{"compound": "AgYSSe", "space_group": "Cmm2, orthorhombic", "system": "neutral antisite sulfur on the selenium sublattice, 32 atoms per supercell", "method": "DD-r2SCANH", "calculated widest gap near the Fermi level [eV]": 2.020, "calculated gap between filled and empty levels [eV]": 2.020}
{"compound": "Rh2MgY2", "space_group": "Immm, orthorhombic", "method": "r2SCAN", "energy of formation [eV per atom]": -0.7}
{"compound": "a-Se69Te24In7", "method": "r2SCAN with HSE06's shift", "remark": "a learned potential made the glass", "refractive index at 1550 nm": 3.464}
{"compound": "GaPd4La2Ge3", "space_group": "P-4m2, tetragonal", "method": "r2SCAN", "width of hyperbolic range [eV]": 0.00, "mean interband ε2 from 800 to 2500 nm": 35}
{"compound": "BeMgTe2", "space_group": "I-42d, tetragonal", "system": "absolute temperature 600 K", "method": "r2SCAN+rVV10", "frequency below which heat is carried in 100 nm grains (50%) [cm-1]": 66, "frequency below which heat is carried in 100 nm grains (90%) [cm-1]": 108}
{"compound": "L12 NiPt3", "space_group": "Pm-3m", "system": "dilute Zn solute", "method": "r2SCAN", "remark": "it replaces Ni; with a chemical potential of -0.31 eV for the replaced atom", "heat of solution from its element [eV]": -1.44}
{"compound": "Au6K4S5", "space_group": "P-62c, hexagonal", "method": "HSE06", "calculated band gap [eV]": 2.3}
{"compound": "Sc8CP3Te3", "space_group": "R-3m, rhombohedral", "method": "r2SCAN", "volume [Å³ per atom]": 22}
{"compound": "GaPd2Sc2", "space_group": "C2/c, monoclinic", "method": "r2SCAN", "states at the Fermi level [per eV per atom]": 0.61}
{"compound": "huntite-type Al3YB4O12", "system": "at a pressure of 8 GPa", "experiment": "Al3YB4O12 (R32) at ambient pressure: volume 9.03 Å³/atom (diffraction)", "method": "r2SCAN", "volume [Å³ per atom]": 9}
{"compound": "Bi2Cu4Ca", "space_group": "R-3m, rhombohedral", "method": "PBEsol", "density of states within about 0.2 eV of the Fermi level [states/eV per atom]": 0.341}
{"compound": "Li2UTa3N6", "space_group": "C2/m", "method": "r2SCAN", "nearest neighbours (Ta–N) [Å]": 2.09, "nearest neighbours (Li–N) [Å]": 2.26, "nearest neighbours (U–N) [Å]": 2.27}
{"compound": "Ga3In4Sr", "space_group": "P4/mmm, tetragonal", "method": "r2SCAN", "electrons per atom (filled shells, Ga 4p)": 2.3, "band centre from the Fermi level (filled shells, Ga 4p) [eV]": -3.44}
{"compound": "AgMg3Ba2Ge4", "space_group": "P-4m2, tetragonal", "method": "r2SCAN", "unscreened plasma energy of free electrons [eV]": 4.02, "least unscreened plasma energy over polarisations [eV]": 2.24, "lowest plasmon [eV]": 1.87, "width of clear window above plasmon [eV]": 0.00, "sunlight absorbed by an opaque piece [%]": 45, "daylight through a 10 nm film [%]": 39}
{"compound": "Ca2AgGa6Sn", "space_group": "P-4m2", "system": "119Sn Mössbauer spectrum", "method": "r2SCAN", "isomer shift against CaSnO3 or SnO2 (Sn) [mm/s]": 1.85, "quadrupole splitting (Sn) [mm/s]": 0.63, "field gradient Vzz (Sn) [×10²¹ V/m²]": -7.63, "field gradient's asymmetry (Sn)": 0.00}
{"compound": "SiSe2", "space_group": "P21/c", "system": "Mn on Si's site, site 4e at 0.34 0.15 0.72", "method": "r2SCAN+rVV10 with HSE06 band edges", "unpaired electrons (charge +1)": 2, "unpaired electrons (charge 0)": 3, "unpaired electrons (charge -1)": 4, "unpaired electrons (charge -2)": 5}
{"compound": "Fm-3m Co(111) on a Pnnm OsSb2(010) substrate", "method": "r2SCAN+rVV10", "shortest distance across [Å]": 2.42, "interface dipole [eV]": 0.458}
{"compound": "MnSrSiO5", "space_group": "Pnma, orthorhombic", "method": "r2SCAN+U", "volume [Å³ per atom]": 11}
{"compound": "WSe2", "space_group": "P-6m2", "experiment": "WSe2 (P63/mmc): refractive index 3.99 (at 1550 nm, in the basal plane, spectroscopic ellipsometry), refractive index 4.5", "method": "r2SCAN", "refractive indices for light polarised (across c)": 3.790, "refractive indices for light polarised (along c)": 2.469}
{"compound": "Be3Al2C3", "space_group": "R-3m", "method": "derived from diffusion Monte Carlo on cohesion (with LDA's fixed nodes) and from the RPA on formation and cohesion (on r2SCAN's orbitals)", "shortfall of the RPA's cohesive energy [eV per atom]": 0.25}
{"compound": "Ga5AgSc6", "space_group": "Cmmm, orthorhombic", "method": "r2SCAN", "bulk modulus [GPa]": 86}
{"compound": "AgTlTe3", "space_group": "C2/c, monoclinic", "method": "HSE06", "calculated least direct gap [eV]": 1.27, "calculated band gap with spin-orbit coupling [eV]": 0.79, "calculated least direct gap with spin-orbit coupling [eV]": 1.17}
{"compound": "MoHfN2", "space_group": "Pnma, orthorhombic", "method": "r2SCAN", "states at Fermi level with spin-orbit coupling [per eV per atom]": 0.26}
{"compound": "SnSr2I3", "space_group": "P-3m1, trigonal", "system": "gap: HSE06, wavelength: 589, thickness: 500", "method": "r2SCAN+rVV10 with independent particles and HSE06's gap", "spread of the onset of absorption between polarisations [eV]": 1.16, "absorption coefficient at 589 nm [per μm]": 9.73, "limiting solar efficiency of a film 500 nm thick [%]": 12.9, "electronic permittivity by independent particles": 6.11}